DFT results

## rock-salt cesium chloride
GGA-PBE results
VRH Poisson's ratio: 0.289
longitudinal sound velocity vl (polycrystalline): 2.656 km/s
transverse acoustic velocity vT in polycrystalline form: 1.447 km/s
Debye temperature (elastic): 136.1 K
measured: CsCl (CsCl structure, Pm-3m): transverse speed of sound = 1.585 km/s (polycrystal, derived from elastic constants and density, VRH average), Debye temperature = 159 K (298 K, from elastic constants, from room-temperature elastic constants); CsCl (CsCl type, Pm-3m): longitudinal speed of sound = 2.809 km/s (298 K, Hill average from single-crystal constants, ultrasonic pulse); CsCl (cubic, Pm-3m): Poisson's ratio = 0.27 (polycrystal, 293 K)

## rock-salt CaO [Fm-3m]
GGA-PBEsol results
VRH Poisson's ratio: 0.219
longitudinal sound velocity vl (polycrystalline): 8.069 km/s
transverse acoustic velocity vT in polycrystalline form: 4.841 km/s
Debye temperature (elastic): 667.7 K
measured: Poisson's ratio = 0.21 (isotropic average of measured elastic constants), longitudinal speed of sound = 8.155 km/s (rock salt, 298 K, Hill average of single-crystal constants, ultrasonic pulse), transverse speed of sound = 4.92 km/s (rock salt, 298 K, Hill average of single-crystal constants, ultrasonic pulse), Debye temperature = 673 K (rock salt, single crystal, 298 K, from elastic constants, Hill average from single-crystal constants)

## potassium tantalum sulfide (KTaS3) [Pm-3m]
r²SCAN+rVV10 results
VRH Poisson's ratio: 0.272
longitudinal sound velocity vl (polycrystalline): 5.819 km/s
transverse acoustic velocity vT in polycrystalline form: 3.256 km/s
Debye temperature (elastic): 382.1 K

## cubic BAs [F-43m], at 12 GPa
GGA-PBEsol results
VRH Poisson's ratio: 0.196
longitudinal sound velocity vl (polycrystalline): 8.168 km/s
transverse acoustic velocity vT in polycrystalline form: 5.022 km/s
Debye temperature (elastic): 709.2 K
measured: BAs (cubic, F-43m) at ambient pressure: Poisson's ratio = 0.22; BAs (zincblende, F-43m) at ambient pressure: Debye temperature = 800 K

## rock-salt rubidium fluoride
DFT-LDA results
VRH Poisson's ratio: 0.312
longitudinal sound velocity vl (polycrystalline): 3.792 km/s
transverse acoustic velocity vT in polycrystalline form: 1.984 km/s
Debye temperature (elastic): 241.5 K
measured: Poisson's ratio = 0.299 (rock salt, 295 K, Hill average of single-crystal constants, ultrasonic pulse), longitudinal speed of sound = 3.42 km/s (rock salt, polycrystal), transverse speed of sound = 1.82 km/s (rock salt, polycrystal), Debye temperature = 224 K (from elastic constants)

## rock-salt LiCl [Fm-3m]
GGA-PBEsol results
VRH Poisson's ratio: 0.224
longitudinal sound velocity vl (polycrystalline): 5.564 km/s
transverse acoustic velocity vT in polycrystalline form: 3.317 km/s
Debye temperature (elastic): 432.0 K
measured: Poisson's ratio = 0.245 (298 K), longitudinal speed of sound = 5.273 km/s (rock salt, 295 K, Hill average of single-crystal constants, ultrasonic pulse), transverse speed of sound = 3.046 km/s (rock salt, 295 K, Hill average of measured single-crystal constants, ultrasonic pulse), Debye temperature = 422 K

## Ge (germanium)
GGA-PBEsol results
VRH Poisson's ratio: 0.212
hardness (Vickers, empirical estimate): 7.235 GPa
longitudinal sound velocity vl (polycrystalline): 4.985 km/s
transverse acoustic velocity vT in polycrystalline form: 3.012 km/s
Debye temperature (elastic): 349.4 K
measured: Poisson's ratio = 0.207 (isotropic average of measured elastic constants), Knoop hardness = 780 kgf/mm² (diamond, 300 K), longitudinal speed of sound = 5.32 km/s, transverse speed of sound = 3.2 km/s (cubic), Debye temperature = 360 K (diamond, mean value)

## rock-salt strontium telluride
GGA-PBE results
VRH Poisson's ratio: 0.240
longitudinal sound velocity vl (polycrystalline): 3.552 km/s
transverse acoustic velocity vT in polycrystalline form: 2.076 km/s
Debye temperature (elastic): 204.0 K